- CuHf36Si17C18 (space group P-6m2, No. 187): r2SCAN V/N 15.5 Å³/atom
- Cd2ZnTi (space group P4/mmm, No. 123): r2SCAN V/N 18.0 Å³/atom
- PdCo2Mn (space group P4mm, No. 99): PET-OMat-S (machine-learned potential) V/N 12.8 Å³/atom
- VMo11 (space group Immm): r2SCAN V/N 15.4 Å³/atom
- Rh15Ce2Si7 (space group Pm-3m, No. 221): r2SCAN V/N 14.4 Å³/atom [experimental value: volume = 14.28 Å³/atom (293 K, diffraction)]
- Nb2VCN2 (space group Amm2, No. 38): PBEsol V/N 10.1 Å³/atom
- ordered SrCuSi0.5Ge0.5 (space group P-6m2, No. 187): HSE06 V/N 23.4 Å³/atom
- K6AlO3 (space group P-1): r2SCAN V/N 39.5 Å³/atom